According to r2SCAN, BaPbGa4O8 in Pm has a volume of 16 Å³ per atom.
According to B3LYP, the lead zinc oxide PbZn₁₅O₁₆ in Cm has a volume of 13 Å³ per atom.
According to r2SCAN, the V-Cu compound VCu in P4/nmm has a volume of 13 Å³ per atom.
At the GFN1-xTB (tight binding) level, the zirconium sulfide ZrS₂ in P2₁/m (remark: doubtful: it relaxed to a cell whose proportions differ from the given one's by over 8%) shows a volume of 21 Å³ per atom.
According to LDA, the rubidium potassium oxide RbKO in F4̄3m has a volume of 21 Å³ per atom.
Experimentally, CuPtBiS3 (P212121) has a volume of 20.32 Å³/atom (diffraction). At the HSE06 level, lisiguangite (CuPtBiS₃) shows a volume of 21 Å³ per atom.
According to PBEsol, the titanium niobium carbide Ti₄NbC₄ in I4/m has a volume of 11 Å³ per atom.
According to r²SCAN+U+rVV10, MnAl2I6Cl2 in C2/m has a volume of 37 Å³ per atom.
At the r2SCAN level, the calcium phosphide Ca₅P₄ in Cmce shows a volume of 23 Å³ per atom.
According to LDA, the tantalum niobium molybdenum sulfide TaNbMoS₆ in Cm has a volume of 18 Å³ per atom.
According to r²SCANh, Al2BP3O12 in P63/m has a volume of 11 Å³ per atom.
At the r²SCAN+rVV10 level, the thallium yttrium tin chloride TlYSn₂Cl₈ in P1̄ shows a volume of 30 Å³ per atom.
According to r²SCAN+rVV10, SrBi5O9 in P1 has a volume of 17 Å³ per atom.
At the r2SCAN level, the lithium copper tantalum selenide Li₂CuTaSe₄ in P4̄2m shows a volume of 28 Å³ per atom.
Experiment gives PuOs2 (Fd-3m) a volume of 17.79 Å³/atom (diffraction). According to r2SCAN, the Pu-Os compound PuOs₂ in Fd3̄m has a volume of 18 Å³ per atom.
According to HISS, Ba2Ca6Zn3Ag in I4mm has a volume of 35 Å³ per atom.
At the r2SCAN level, the hafnium tantalum gallium carbide Hf₂TaGaC₂ in P3̄m1 shows a volume of 14 Å³ per atom.
At the r²SCAN+U level, MnRhTeO₆ in P3̄1c shows a volume of 11 Å³ per atom.
At the r2SCAN level, NiMn4N5 in I4/mmm shows a volume of 9 Å³ per atom.
At the optB88-vdW level, the Y-Ru-Au compound Y₃RuAu₂ in P4/mmm shows a volume of 22 Å³ per atom.
According to r²SCAN+rVV10, the Mg-Pd-Bi compound MgPdBi₂ in Amm2 has a volume of 23 Å³ per atom.
In experiments on Cs2LiAsO4 (Cmc21), the volume is 18.69 Å³/atom (diffraction). According to r2SCAN, Cs₂LiAsO₄ in Cmc2₁ has a volume of 19 Å³ per atom.
According to PET-MAD-S 1.6 (machine-learned potential), B₇AlAs₂Sb₆ in Pm has a volume of 18 Å³ per atom.
At the r²SCAN+D3(BJ) level, the tin platinum sulfide Sn₂PtS₆ in C2/m shows a volume of 22 Å³ per atom.